When Y₄GaSbS₉ (space group Aea2) is calculated with r2SCAN meta-GGA, the average atomic basin volume of yttrium from Bader analysis is 14.6 Å^3, the average atomic basin volume of gallium from Bader analysis is 12.0 Å^3, the average atomic basin volume of antimony from Bader analysis is 21.8 Å^3 and the average atomic basin volume of sulfur from Bader analysis is 26.6 Å^3.
When K₂NaErBr₆ (space group P2₁/c) is calculated with r2SCAN+rVV10, the K-site V_zz is -0.70 ×10²¹ V/m², the potassium electric field gradient (EFG) asymmetry parameter is 0.36, the magnitude of the K quadrupole coupling constant is 1.02 MHz, the K NQR frequency ν_NQR (highest line) is 0.519 MHz, the Na-site V_zz is 0.168 ×10²¹ V/m² and the sodium electric field gradient (EFG) asymmetry parameter is 0.79.
We ran DFT (PBEsol) on Ir₃AgCu₄ (space group Cm) (under biaxial strain of -0.5% in the (001) plane) and found that its average volume per atom is 13.2 Å³ per atom.
We ran r2SCAN meta-GGA on SrZn₂InSn (space group I4mm) and found that its average atomic basin volume of strontium from Bader analysis is 20.8 Å^3, its average atomic basin volume of zinc from Bader analysis is 20.0 Å^3, its average atomic basin volume of indium from Bader analysis is 28.3 Å^3 and its average atomic basin volume of tin from Bader analysis is 32.4 Å^3.
We ran r2SCAN+rVV10 on the (201) In₃Se₂S₂ surface (space group C2/m) and found that its electron work function is 4.16 eV.
When SrNiSn (space group C2/m) is calculated with r2SCAN meta-GGA (remark: metallic, and in good metals electrons carry most of the heat), the Pugh ratio (K/G) is 1.75, the v_l is 3.51 km s⁻¹, the transverse sound velocity is 2.00 km s⁻¹, the average sound speed v_avg is 2.22 km s⁻¹, the T_D is 226 K and the amorphous limit of the lattice thermal conductivity is 0.49 W/mK.
When CsLaP4O12 (space group P21) is calculated with r2SCAN meta-GGA, the highest longitudinal piezoelectric constant e is 0.10 C/m², the maximum d_33 over all directions is 1.9 pC/N, the max. shear d coefficient is 5.5 pC/N, the magnitude of the piezoelectric charge constant under hydrostatic pressure is 0.3 pC/N, the effective g_33 along the optimum direction is 34.6 mV m/N and the max. coupling kt² is 0.2 %.
When SbNS₂F₆ (space group C2/m) is calculated with r2SCAN+rVV10, the average volume per atom is 16.0 Å³ per atom.
When Pt2Ag2B (space group P4/mbm) is calculated with r2SCAN meta-GGA, the Ag-site V_zz is 9.48 ×10²¹ V/m², the silver electric field gradient (EFG) asymmetry parameter is 0.72, the B-site V_zz is 2.84 ×10²¹ V/m², the boron electric field gradient (EFG) asymmetry parameter is 0.00, the magnitude of the B quadrupole coupling constant is 2.79 MHz and the B NQR frequency ν_NQR (highest line) is 1.39 MHz.
When LaBO₃(101) (Pnma)/Ba₄As₂O(001) (I4/mmm) is calculated with r2SCAN+rVV10, the work of separation is 1.28 J/m², the shortest distance across the interface is 2.63 angstrom and the interface dipole is -0.28 eV.
We ran r2SCAN + spin-orbit coupling on electrons in monoclinic AlNbO4 (space group C2/m) and found that its maximum S²σ/τ at 300 K is 8.9 ×10¹⁰ W/(m K² s), its maximum S²σ/τ at 600 K is 21 ×10¹⁰ W/(m K² s) and its maximum S²σ/τ at 900 K is 30 ×10¹⁰ W/(m K² s).
We ran PET-MAD-S 1.6 (machine-learned potential) on TiV₂Si₂C₅ (space group P3m1) (lattice fixed to that of TiNb₂Si₂C₅) and found that its min. optical phonon freq. at Γ (imag. as negative) is 105.3 cm-1.
When the point defect Ag_{Cd} in CdHg₅S₆ (space group P1) (1 of 4 replaced) is calculated with DFT-LDA (remark: doubtful), the M_tot per cell is 0.000 μ_B and the max. atomic spin moment m_s is 0.000 μ_B.
We ran r2SCAN+rVV10 on amorphous ZrO₂-Ta₂O₅-Al₂O₃-HfO₂ (20.4 mol% HfO₂, 18.4 mol% Ta₂O₅ and 17.7 mol% Al₂O₃, balance ZrO₂) (remark: a learned potential made the glass) and found that its density (d) is 6.496 g/cm3, its E is 125.978 GPa, its mean cationic coordination number ⟨CN⟩ is 5.842, its average nearest-neighbor bond length is 2.023 angstrom and its E_form is -3.362 eV atom⁻¹.
When Sb substituting for Mg (site 3 of 3) in Mg3Zn5O8 (space group R3m) (1 in 9) is calculated with HSE06 hybrid DFT (remark: doubtful: the run may have ended in a false, metastable or unconverged electronic or spin state), the calculated largest energy gap near the Fermi level is 2.246 eV.
When chalcopyrite copper indium sulfide (space group I-42d) is calculated with DFT-LDA, the average volume per atom is 20.1 Å³ per atom. When CuInS2 (I-42d) is measured, the volume is 21.04 Å³/atom (diffraction).